According to r²SCAN, LaCuMg₂Se₄ (space group Cmcm) has a Cu quadrupolar coupling magnitude of 5.90 MHz, a highest ν_NQR(Cu) of 3.06 MHz, an electric field gradient (EFG) V_zz at magnesium nuclei of 0.24 ×10²¹ V/m², an electric field gradient asymmetry η at the magnesium nucleus of 0.23, a Mg quadrupolar coupling magnitude of 1.17 MHz and a highest ν_NQR(Mg) of 0.348 MHz.
At the r2SCAN+rVV10 level, the 2D heterostructure PtSeTe/MoSe₂ shows an interlayer adhesion energy of 15.9 meV Å⁻², a vertical distance between the layers of 3.66 Å and an interface dipole Δ of -0.0648 eV.
According to r2SCAN+rVV10, AuSe3 (space group Pnma) has a real part of the dielectric function at 633 nm of 5.2 and an imaginary relative permittivity (2nk) at 633 nm of 8.9.
At the r²SCAN level, epsilon-TiH₂ (space group I4/mmm) shows a volume per atom of 7.1 Å^3/atom. Measurements on it find a volume of 7.25 Å³/atom (diffraction).
At the HSE06 level, LiBiO3 (space group Pccn) shows a calculated lowest direct bandgap of 1.60 eV, a calculated energy gap including spin-orbit interaction of 1.64 eV and a calculated E_g^dir (with SOC) of 1.64 eV. Experiment gives it an optical gap of 1.7 eV (diffuse reflectance).
According to r²SCAN, SrAg₂Al₅ (space group Immm) has an unscreened Drude plasma energy of 5.34 eV, a lowest of the three principal unscreened plasma energies of 4.56 eV, a lowest plasmon energy of 13.06 eV, a percentage of solar radiation absorbed by an opaque slab of 37 %, a visible light transmittance of a 10 nm film of 12 % and a hyperbolic spectral bandwidth Δ(ħω) of 0.00 eV.
According to r²SCAN, Ca₃ZnO₄ (space group R-3c) has an aa component of the lattice thermal conductivity tensor at room temperature (BTE with r2SCAN force constants) of 1.76 W m⁻¹ K⁻¹, a κ_L along b at room temperature (r2SCAN, phonon BTE) of 1.76 W m⁻¹ K⁻¹, a phonon thermal conductivity along the c axis at room temperature from r2SCAN Boltzmann transport calculations of 2.34 W m⁻¹ K⁻¹, a Λ_50 at room temperature (phonon BTE, r2SCAN) of 1.6 nm, a direction-averaged phonon thermal conductivity of the isotopically pure crystal at room temperature from the Boltzmann transport equation with r2SCAN of 1.96 W m⁻¹ K⁻¹ and a 4ph scattering rate Γ_4ph normalised by the total rate for heat-carrying modes at room temperature (BTE with r2SCAN force constants) of 17.5 %.
According to Meep, on r2SCAN with the gap of HSE06, Zr3SnO8 (space group P-43m) has an extinction ratio of the wire-grid polariser at a wavelength of 193 nm of 13.0 dB and a TM transmittance of the wire-grid polarizer at 193 nm of 13 %.
At the HSE06 level, Ba₂YAg₅Se₆ (space group C2/m) shows a calculated lowest direct bandgap of 2.03 eV.
At the r2SCAN+rVV10 level, Mg5O(OH)8 (space group P-3m1) shows a formation energy relative to the convex hull of 10 meV/atom, a cohesive energy of the solid of 4.43 eV/atom and a calculated density of 2.58 g/cm^3.
At the r²SCAN level, Ga2Al2GeO8 (space group C2/m) shows an electron effective mass along b of 0.30 m₀, an electron effective mass m_e* at 5° from the (001) normal of 0.36 m₀ and an effective mass of electrons at an angle of 5° to the crystallographic a axis of 0.39 m₀.
At the r2SCAN+rVV10 level, La₃CBi (space group Pm-3m) shows a volume per atom of 28.1 Å^3/atom.
According to r2SCAN+rVV10, BaLa₃Se₄ (space group Cmmm) has an electric field gradient (EFG) V_zz at barium nuclei of 1.77 ×10²¹ V/m², an electric field gradient asymmetry η at the barium nucleus of 0.46, a Ba quadrupolar coupling magnitude of 10.1 MHz and a highest ν_NQR(Ba) of 5.22 MHz.
According to r2SCAN+rVV10, C₁₂H₁₃ClO (space group Cc) has a nearest-neighbour C–H distance of 1.08 Å, a C–C nearest-neighbor distance of 1.31 Å, a nearest-neighbour C–O distance of 1.32 Å and a nearest-neighbour C–Cl distance of 1.74 Å.
According to r2SCAN+U+rVV10, AgVBr₄ (space group C2/c) has a mean Ag Bader volume of 19.6 Å3, a mean V Bader volume of 10.4 Å3 and a mean Br Bader volume of 32.3 Å3.
At the r²SCAN level, GaSbO₄ (space group C2/m) shows a CBM effective mass of 0.25 m₀.
According to rev-vdW-DF2, ScCo2 (space group Fd-3m) has a heat of formation of -0.38 eV/atom. In experiments on it, the formation enthalpy is -97.49 kJ/mol (powder, direct synthesis calorimetry).
At the r2SCAN+U level, BaMnO₂ (01-12) (space group P3₁21) shows a surface ionization potential (IP) of 3.51 eV.
According to r²SCAN, SrMgPt2Sn (space group I-4m2) has a ρλ along the worst axis of 18.7 ×10⁻¹⁶ Ω m².
At the r²SCAN level, NiIrSi (space group Pnma) shows a net magnetization of 0.00 μB per atom.
At the r2SCAN+rVV10 level, Pt₂Te₃ (space group R-3c) shows a volume per atom of 24.7 Å^3/atom. Experimentally, Pt2Te3 (R-3m) has a volume of 23.54 Å³/atom (diffraction).
At the r²SCAN level, HfNi₂Ga₅ (space group I4/mmm) shows an interband imaginary permittivity ε″ at 0.5 eV of 37, an interband imaginary permittivity ε″ at 0.75 eV of 41, an interband imaginary permittivity ε″ at 1 eV of 33, an interband imaginary permittivity ε″ at 1.25 eV of 26, an interband imaginary permittivity ε″ at 1.5 eV of 31 and an interband imaginary permittivity ε″ at 2 eV of 26.
At the r2SCAN+U level, FeW₃(PO₄)₆ (space group P1) shows a local magnetic moment on Fe of 4.10 Bohr magnetons.
According to r2SCAN+rVV10, MgHg₂CdS₄ (space group I-42m) has a phonon free energy at 50 K of 32 meV/atom, a phonon free energy at 100 K of 25 meV/atom, a phonon free energy at 200 K of 2 meV/atom, a phonon free energy at 298 K of -32 meV/atom, a phonon free energy at 600 K of -179 meV/atom and a phonon free energy at 1000 K of -432 meV/atom.